triclinic AgIrO3 [P-1] by r2SCAN → net magnetization 0.00 μB/atom
tetragonal MnIr7 [I4/mmm] by r2SCAN → net magnetization 0.00 μB/atom
triclinic TaMo2Te4 [P-1] by r2SCAN → net magnetization 0.00 μB/atom
orthorhombic Ba6Mg2MnThMo2O18 [Immm] by r2SCAN → net magnetization 0.00 μB/atom
Y12Co6Bi [Im-3] by r2SCAN → net magnetization 0.06 μB/atom
orthorhombic MoO2Cl2 [Fmm2] by r²SCAN+rVV10 → net magnetization 0.00 μB/atom
cubic Rb4AgCd3F12 [Im-3m] by r2SCAN → net magnetization 0.00 μB/atom
cubic TiTaFeNi [F-43m] by r²SCAN+rVV10 (remark: doubtful) → net magnetization 0.04 μB/atom
rhombohedral PdPt2Au [R-3m] by r2SCAN → net magnetization 0.20 μB/atom
full-Heusler MnPd2Sn by MS2 → net magnetization 1.08 μB/atom [measured: saturation moment per atom = 1.058 μB (saturation magnetisation)]
X2-Sc2SiO5 [C2/c] by r²SCANh → net magnetization 0.00 μB/atom
RbNp2Cl11 [Ibam] by r²SCAN+U → net magnetization 0.00 μB/atom
Cs3TaSb8 [C2] by r2SCAN → net magnetization 0.00 μB/atom
trigonal Ag7Mg7Fe3AlO3F27 [P3] by r²SCAN+U (remark: the magnetic order is undecided) → net magnetization 0.10 μB/atom
monoclinic La3ScGe3 [Cc] by r2SCAN (remark: the magnetic order is undecided) → net magnetization 0.07 μB/atom
orthorhombic NbGe6 [I222] by r2SCAN → net magnetization 0.00 μB/atom
orthorhombic K2Na2Ca2Hg2BiSbAs2 [Pmn2_1] by r2SCAN → net magnetization 0.00 μB/atom
Fe3Co4Zn [R-3m] by r2SCAN → net magnetization 1.83 μB/atom
Ti5Al [Cmmm] by r2SCAN → net magnetization 0.00 μB/atom
rhombohedral Lu2Co7 [R-3m] by r2SCAN → net magnetization 1.17 μB/atom
Co4Ga [I4/m], -3.6% biaxial strain in the (001) plane by LDA → net magnetization 0.91 μB/atom
hexagonal RbSr2AsI2 [P6_3/mmc] by r2SCAN → net magnetization 0.00 μB/atom
orthorhombic YCuO3 [Cmme] by r²SCAN+U → net magnetization 0.00 μB/atom
Mo3Po2S4 [Cmcm] by HSE06+D3 → net magnetization 0.00 μB/atom
cubic perovskite KMnCl3, -3% isotropic strain within the (111) plane by r2SCAN → net magnetization 0.00 μB/atom
monoclinic La4CuSe3 [P2/c] by r²SCAN+rVV10 → net magnetization 0.04 μB/atom
pentlandite Co8FeS8 by r2SCAN → net magnetization 0.06 μB/atom
monoclinic CuHg3O4 [C2/c] by r²SCAN+U → net magnetization 0.00 μB/atom
orthorhombic CdAsP [Pna2_1] by HSE06+D3 → net magnetization 0.00 μB/atom
tetragonal ordered Ga0.75Al0.25As [I-42m] by r2SCAN → net magnetization 0.00 μB/atom
Cu2PSe3 [Imm2] by r2SCAN → net magnetization 0.00 μB/atom
rock-salt CdS [Fm-3m] by r2SCAN → net magnetization 0.00 μB/atom